Calculations on Ra2LaNbO6 (C2/m, #12) with DFT-r2SCAN yield a VB1–VB2 splitting of 0.01 eV. Calculations on VSeBr (P21/m, #11) (pressurized to 6 GPa) with PBEsol+DMFT yield a largest screened d-shell local moment in the paramagnetic phase of 1.813 μ_B and a maximum equal-time d-shell moment of 2.369 μ_B. Calculations on IrGa3 (P42/mnm) with r²SCAN with spin–orbit coupling (remark: The undoped crystal's own electrons and holes change the coefficient by 10 μV/K or more up to 10²⁰ per cm³ at 300 K, up to 10²⁰ at 600 K and up to 10²¹ at 900 K, and the second set's often at heavier doping and lower temperature too. Those values, of which some even have their sign reversed, hang on the gap, and on giving electrons and holes the same relaxation time. HSE06 gives these bands no gap) yield a relaxation-time-normalized electrical conductivity of the undoped crystal parallel to the a axis at room temperature of 1.0 ×10¹⁸ per Ω m s, a relaxation-time-normalized electrical conductivity of the undoped crystal parallel to the a axis at 600 K of 2.9 ×10¹⁸ per Ω m s, a relaxation-time-normalized electrical conductivity of the undoped crystal parallel to the a axis at 900 K of 5.8 ×10¹⁸ per Ω m s, an intrinsic c-axis conductivity per unit relaxation time (σ_c/τ) at room temperature of 1.9 ×10¹⁸ per Ω m s, an intrinsic c-axis conductivity per unit relaxation time (σ_c/τ) at T = 600 K of 6.2 ×10¹⁸ per Ω m s and an intrinsic c-axis conductivity per unit relaxation time (σ_c/τ) at T = 900 K of 13 ×10¹⁸ per Ω m s. Calculations on La2Fe2O7 (Fd-3m, #227) with r²SCAN+U yield a spectral position of the reflectivity minimum of 740 nm and a reflectance at the dip minimum of 12 %. Calculations on Mg3NiSi3 (C2/m) with DFT-r2SCAN yield a defect-free London length λ_L calculated with r2SCAN, including the spin-orbit correction if any of 53 nm, a ξ_clean (r²SCAN, incl. spin-orbit coupling correction, if any) of 1557 nm, a λ_ep⟨(ħω)²⟩ of 261 meV² and an Allen-Dynes logarithmic average frequency ω_ln (r2SCAN, any SOC correction included) of 17.8 meV. With MACE-MPA-0 (machine-learned potential), we obtain for Pd4Ag2ZnHg (Pmma, #51) (superlattice, 2/2 stacking) a V/N of 16.6 Å³ per atom. With r²SCAN with spin–orbit coupling, we obtain for conduction electrons in InAlSb2 (R3m, #160) (remark: The undoped crystal's own electrons and holes change the coefficient by 10 μV/K or more up to 10¹⁸ per cm³ at 900 K, and the second set's often at heavier doping and lower temperature too. Those values hang on the gap, and on giving electrons and holes the same relaxation time. r2SCAN usually makes a gap too narrow. HSE06 gives these bands a gap of 0.91 eV) a highest power factor normalised by the relaxation time at room temperature with a Seebeck coefficient of magnitude no less than 100 microvolts per K of 9.2 ×10¹⁰ W/(m K² s) and a highest power factor normalised by the relaxation time at 600 K with a Seebeck coefficient of magnitude no less than 100 microvolts per K of 35 ×10¹⁰ W/(m K² s). Calculations on SrRu2Sn2B (P4/mmm, #123) with DFT-r2SCAN yield a spectral position of the reflectivity minimum of 560 nm and a reflectance at the dip minimum of 40 %. Calculations on inverse Heusler Fe2RhSi with DFT-r2SCAN yield a magnetization M of 1.27 Bohr magnetons per atom. Calculations on LaCuSiTe4 (P32, #145) with r²SCAN+rVV10 yield an E_f of -0.69 eV per atom. With DFT-r2SCAN, we obtain for Mg4RhPd (I422, #97) a formation energy with respect to competing phases of 13 meV atom⁻¹ and a density of states at the Fermi level of 0.32 per eV per atom. With r²SCAN with spin–orbit coupling, we obtain for SrCaSi (Pnma, #62) (remark: The undoped crystal's own electrons and holes change the coefficient by 10 μV/K or more up to 10¹⁸ per cm³ at 600 K and up to 10¹⁹ at 900 K, and the second set's often at heavier doping and lower temperature too. Those values, of which some even have their sign reversed, hang on the gap, and on giving electrons and holes the same relaxation time. r2SCAN usually makes a gap too narrow) an electrical conductivity per relaxation time σ/τ of the undoped material at 600 K of 0.0096 ×10¹⁸ per Ω m s and an electrical conductivity per relaxation time σ/τ of the undoped material at 900 K of 0.16 ×10¹⁸ per Ω m s. With DFT-r2SCAN, we obtain for Pt7Si4 (P-43m, #215) a V/N of 16.3 Å³ per atom. Calculations on Sr5CaTe6 (C2/m, #12) (temp. 300 K) with r²SCAN+rVV10 yield a 100 × F_cubic/F_harmonic at classical thermal displacements of 20 and a four-phonon percentage of the total scattering rate of heat-carrying phonons of 12. Calculations on La5Sn2P2 (Cmce, #64) with r²SCAN+rVV10 yield a Drude plasma frequency of 1.73 eV, a root-mean-square Fermi velocity of 2.13 ×10⁵ m/s, a λ × ρ_0 of 36.9 ×10⁻¹⁶ Ω m², a ħω_p,min of 1.51 eV, a highest plasma frequency ω_p in any direction of 1.89 eV and a resistivity scaling figure of merit ρλ for the best axis of 31.3 ×10⁻¹⁶ Ω m². Calculations on Y3NiIr2In3 (P-62m) with DFT-r2SCAN yield a first-neighbor distance r(Ni–In) of 2.66 Å, a first-neighbor distance r(Ir–In) of 2.87 Å and a first-neighbor distance r(Y–Ir) of 2.96 Å. Calculations on ScZrPtCu (F-43m) with DFT-r2SCAN yield a volume-normalised absorption cross-section of a small spherical particle in water over 400–700 nm of 24 μm²/μm³ and a volume-normalised absorption cross-section of a small spherical particle in water over 700–1350 nm of 6.4 μm²/μm³. With DFT-r2SCAN, we obtain for Ca2Fe2TaN5 (C2/m, #12) a magnetization M of 0.00 Bohr magnetons per atom. Calculations on YScBr4Cl2 (C2/m, #12) with r²SCAN+rVV10 yield a volumetric mass density of 3.59 g/cm^3 and an E_coh of 4.33 eV per atom. Calculations on Ce5V2O12 (P1, #1) with r²SCAN+U (remark: One structure of this formula that might lie lower, Ce5V2O12 (from Alexandria, space group C2/m, with 19 atoms in its primitive cell), went uncalculated, so the energy above the hull may be too low) yield an energy above the hull (EAH) of 19 meV atom⁻¹. With DFT-r2SCAN, we obtain for monoclinic Li2ZrO3 (C2/c, #15) a G of 59 GPa and an elastic modulus of 150 GPa. Calculations on amorphous As29Ag22Ge19Se30 with r²SCAN+rVV10 (remark: a learned potential made the glass) yield a specific mass of 5.81 g/cm^3. Calculations on Zr2PN (P63/mmc, #194) with DFT-r2SCAN yield an absorptive part of the interband relative permittivity at 0.5 eV of 57, an absorptive part of the interband relative permittivity at 0.75 eV of 49, an absorptive part of the interband relative permittivity at 1 eV of 40, an absorptive part of the interband relative permittivity at 1.25 eV of 31, an absorptive part of the interband relative permittivity at 1.5 eV of 25 and an absorptive part of the interband relative permittivity at 2 eV of 18. With MACE-MPA-0 (machine-learned potential), we obtain for MnCrB2 (P2/c) (2 + 2 superlattice) a V/N of 8.1 Å³ per atom.